Simulation summary

Sr2PtAg2 (Cmcm) by r²SCAN -> interband part of Im ε(ω) at a photon energy of 0.5 eV 36, interband part of Im ε(ω) at a photon energy of 0.75 eV 27, interband part of Im ε(ω) at a photon energy of 1 eV 16, interband part of Im ε(ω) at a photon energy of 1.25 eV 14, interband part of Im ε(ω) at a photon energy of 1.5 eV 13, interband part of Im ε(ω) at a photon energy of 2 eV 8.7
ferroelectric orthorhombic hafnia, substitutional fluorine impurity at the oxygen site (4-fold site), 1 out of 16 by r2SCAN+D3(BJ) -> computed largest energy gap near the Fermi level 4.859 eV, computed occupied-unoccupied gap 0.000 eV [measured: undoped HfO2 (P21/c): band gap 5.9 eV]
tetragonal PtZnGe (platinum zinc germanide) (P4/nmm) by r²SCAN -> reflectance at a wavelength of 450 nm 57 %, reflectance at a wavelength of 550 nm 57 %, reflectance at a wavelength of 633 nm 59 %, reflectance at a wavelength of 650 nm 60 %
orthorhombic Pd-Au-In compound Pd₆AuIn₅ (Immm) by r²SCAN -> interband part of Im ε(ω) at a photon energy of 0.5 eV 40, interband part of Im ε(ω) at a photon energy of 0.75 eV 11, interband part of Im ε(ω) at a photon energy of 1 eV 4.9, interband part of Im ε(ω) at a photon energy of 1.25 eV 2.8, interband part of Im ε(ω) at a photon energy of 1.5 eV 1.8, interband part of Im ε(ω) at a photon energy of 2 eV 3.7
trigonal Ba₃Cu₂Zn₂P₄ (barium copper zinc phosphide) (P3̄m1) by r²SCAN -> rigidity modulus 41.2 GPa, elastic modulus (E) 102 GPa, Poisson's ratio (μ) 0.23, calculated density 5.26 g/cm^3, K 63.9 GPa, elastic anisotropy index Aᵁ 0.10
cubic Ti-Ni-Zn compound TiNi₂Zn (Fm3̄m) by r²SCAN -> ε′(633 nm) 13, ε2 at 633 nm 23
SrSc2Te4 (Pnma) by r2SCAN+rVV10 -> K0 49 GPa
Cs2HgGeSe4 (I-42m), -1.2% uniaxial strain along [110] by GGA-PBEsol -> lowest zone-centre optic mode frequency (negative when imaginary) 34.51 1/cm, average ε∞ 5.941, directionally averaged long-wavelength refractive index 2.438
orthorhombic Sr₂ZnAs₂ (strontium zinc arsenide) (Cmc2₁), n-type conduction by HSE06 with spin–orbit coupling -> thermoelectric power at room temperature and a carrier density of 1e+18 cm⁻³ -254 uV/K, thermoelectric power at room temperature and a carrier density of 1e+19 cm⁻³ -97 uV/K, thermoelectric power at room temperature and a carrier density of 1e+20 cm⁻³ -59 uV/K
tetragonal Cs₂PdI₂Cl₄ (I4/mmm), valence-band holes by r2SCAN with spin–orbit coupling (remark: The undoped crystal's own electrons and holes change the coefficient by 10 μV/K or more up to 10¹⁸ per cm³ at 600 K and up to 10¹⁹ at 900 K, and the second set's often at heavier doping and lower temperature too. Those values, of which some even have their sign reversed, hang on the gap, and on giving electrons and holes the same relaxation time. r2SCAN usually makes a gap too narrow. HSE06 gives these bands a gap of 1.30 eV) -> maximum S²σ/τ at room temperature 7.5 ×10¹⁰ W/(m K² s), maximum S²σ/τ at 600 K 19 ×10¹⁰ W/(m K² s), maximum S²σ/τ at 900 K 29 ×10¹⁰ W/(m K² s)
monoclinic Na₃LiTc₂O₆ (sodium lithium technetium oxide) (C2/m) by r²SCAN -> Vzz at the Li nucleus 0.016 ×10²¹ V/m², asymmetry parameter of the electric field gradient at Li 0.77, Li NQCC (absolute value) 0.016 MHz, Li NQR frequency ν_NQR (highest line) 0.009 MHz, Vzz at the Tc nucleus 1.92 ×10²¹ V/m², asymmetry parameter of the electric field gradient at Tc 0.08
monoclinic Mo-Al compound Mo₅Al (C2/m) by r²SCAN -> smallest molybdenum–molybdenum separation d_min 2.67 Å, nearest-neighbour Mo–Al distance 2.74 Å